crystal & symmetry & functional & remark & result & experiment \\
\hline
Pu₃Co & Cmcm & DFT (r2SCAN) & - & average volume per atom 23.5 Å³ per atom & volume 21.98 Å³/atom (diffraction) \\
F-43m ZnS(110) on I-42d CuGaSe2(110) & - & r²SCAN+rVV10 & this method missed its lab check & E_c(ZnS) - E_c(CuGaSe₂) 0.74 eV & - \\
CeZr₇O₁₆ & P1 & DFT (r2SCAN) & - & energy separation ΔE to the next valence band 0.12 eV & - \\
NiIrSi & F4̄3m & DFT (r2SCAN) & - & average volume per atom 13.4 Å³ per atom & - \\